DFT results

| crystal | symmetry | theory | result | experiment |
|---|---|---|---|---|
| InGa₂Al₂As₅ | I4̄m2 | r2SCAN meta-GGA | isotropically averaged linear thermal expansion coefficient (TEC) at 300 K 4.754 ppm/°C; Grüneisen parameter at 300 K 0.635; Cp (300 K) 228.9 J/(mol K); entropy at 298.15 K 318.7 J/(mol K) | - |
| Cu₂TlBSe₄ | I4̄ | PET-OMAD-S (machine-learned potential) | isotropically averaged linear thermal expansion coefficient (TEC) at 300 K 7.974 ppm/°C; Grüneisen parameter at 300 K 0.911; Cp (300 K) 183.92 J/(mol K); entropy at 298.15 K 285.84 J/(mol K) | - |
| Mg₄Te₃Se | P4̄3m | r2SCAN meta-GGA | isotropically averaged linear thermal expansion coefficient (TEC) at 300 K 5.929 ppm/°C; Grüneisen parameter at 300 K 0.591; Cp (300 K) 187.28 J/(mol K); entropy at 298.15 K 290.08 J/(mol K) | - |
| chalcopyrite CuTlSe₂ | - | DFT (PBEsol) | isotropically averaged linear thermal expansion coefficient (TEC) at 300 K 7.247 ppm/°C; Grüneisen parameter at 300 K 0.770; Cp (300 K) 96.72 J/(mol K); entropy at 298.15 K 171.48 J/(mol K) | standard entropy 180 J/(mol K) (at 298 K, by electromotive force measurements) |
| ZrAl₂Ga | I4/mmm | r2SCAN meta-GGA | isotropically averaged linear thermal expansion coefficient (TEC) at 300 K 10.23 ppm/°C; in-plane (⊥ c) coefficient of linear thermal expansion at 300 K 9.779 ppm/°C; c-axis coefficient of thermal expansion (CTE) at 300 K 11.12 ppm/°C; Grüneisen parameter at 300 K 1.543; Cp (300 K) 93.56 J/(mol K); entropy at 298.15 K 113.68 J/(mol K) | - |
| rock-salt LaP | Fm3̄m | PET-OMAD-S (machine-learned potential) | isotropically averaged linear thermal expansion coefficient (TEC) at 300 K 17.10 ppm/°C; Grüneisen parameter at 300 K 2.348; Cp (300 K) 49.64 J/(mol K); entropy at 298.15 K 75.96 J/(mol K) | heat capacity 44.36 J/(mol K) (single crystal, 300 K, relaxation calorimetry) |
| Ru₄Hf₃Si | Im3̄m | PET-OMAD-S (machine-learned potential) | isotropically averaged linear thermal expansion coefficient (TEC) at 300 K 7.498 ppm/°C; Grüneisen parameter at 300 K 1.913; Cp (300 K) 189.36 J/(mol K); entropy at 298.15 K 246.88 J/(mol K) | - |
| VIr₃ | Pm3̄m | PET-OMAD-S (machine-learned potential) | isotropically averaged linear thermal expansion coefficient (TEC) at 300 K 7.135 ppm/°C; Grüneisen parameter at 300 K 2.405; Cp (300 K) 96.04 J/(mol K); entropy at 298.15 K 131.32 J/(mol K) | - |
| cubic InP | F4̄3m | PET-OMAD-S (machine-learned potential) | isotropically averaged linear thermal expansion coefficient (TEC) at 300 K 3.995 ppm/°C; Grüneisen parameter at 300 K 0.518; Cp (300 K) 45.26 J/(mol K); entropy at 298.15 K 64.14 J/(mol K) | linear thermal expansion coefficient 4.75 10⁻⁶/K (288 to 923 K), Grüneisen parameter 0.6 (high-temperature value, thermal expansion), heat capacity 45.44 J/(mol K) (cubic), standard entropy 59.8 J/(mol K) (298 K) |
| rock-salt CdSe | - | PET-OMAD-S (machine-learned potential) | isotropically averaged linear thermal expansion coefficient (TEC) at 300 K 28.20 ppm/°C; Grüneisen parameter at 300 K 3.074; Cp (300 K) 52.70 J/(mol K); entropy at 298.15 K 91.46 J/(mol K) | CdSe (P63mc): linear thermal expansion coefficient 3.8 10⁻⁶/K (300 K); CdSe (hexagonal, P63mc): standard entropy 83.3 J/(mol K) (298 K); CdSe (wurtzite, P63mc): heat capacity 48.8 J/(mol K) (298 K) |
| Y₂SbAs | P4/mmm | DFT-LDA | isotropically averaged linear thermal expansion coefficient (TEC) at 300 K 10.20 ppm/°C; Grüneisen parameter at 300 K 1.518; Cp (300 K) 96.92 J/(mol K); entropy at 298.15 K 144.88 J/(mol K) | - |
| cubic perovskite BaNbO₃ | - | DFT (PBEsol) | isotropically averaged linear thermal expansion coefficient (TEC) at 300 K 6.715 ppm/°C; Grüneisen parameter at 300 K 1.502; Cp (300 K) 103.05 J/(mol K); entropy at 298.15 K 110.25 J/(mol K) | - |
| half-Heusler LiAlGe | - | PET-OMAD-S (machine-learned potential) | isotropically averaged linear thermal expansion coefficient (TEC) at 300 K 13.05 ppm/°C; Grüneisen parameter at 300 K 1.108; Cp (300 K) 66.87 J/(mol K); entropy at 298.15 K 75.90 J/(mol K) | - |
| rock-salt LiBr | Fm3̄m | DFT (PBEsol) | isotropically averaged linear thermal expansion coefficient (TEC) at 300 K 43.44 ppm/°C; Grüneisen parameter at 300 K 1.916; Cp (300 K) 50.62 J/(mol K); entropy at 298.15 K 71.88 J/(mol K) | linear thermal expansion coefficient 50 10⁻⁶/K (NaCl type), Grüneisen parameter 1.82 (rock salt, 295 K), heat capacity 11.69 cal/(mol K) (298 K), standard entropy 74.1 J/(mol K) (cubic, 298 K) |
| fluorite-type SrCl₂ | Fm3̄m | r2SCAN meta-GGA | isotropically averaged linear thermal expansion coefficient (TEC) at 300 K 21.98 ppm/°C; Grüneisen parameter at 300 K 1.796; Cp (300 K) 74.52 J/(mol K); entropy at 298.15 K 113.58 J/(mol K) | linear thermal expansion coefficient 21 10⁻⁶/K (298 K), heat capacity 18.07 cal/(mol K) (α, 298 K), standard entropy 117.15 J/(mol K) (298 K) |
| CuAu-ordered CuAlS₂ | - | r2SCAN meta-GGA | isotropically averaged linear thermal expansion coefficient (TEC) at 300 K 7.302 ppm/°C; Grüneisen parameter at 300 K 1.002; Cp (300 K) 86.96 J/(mol K); entropy at 298.15 K 105.60 J/(mol K) | - |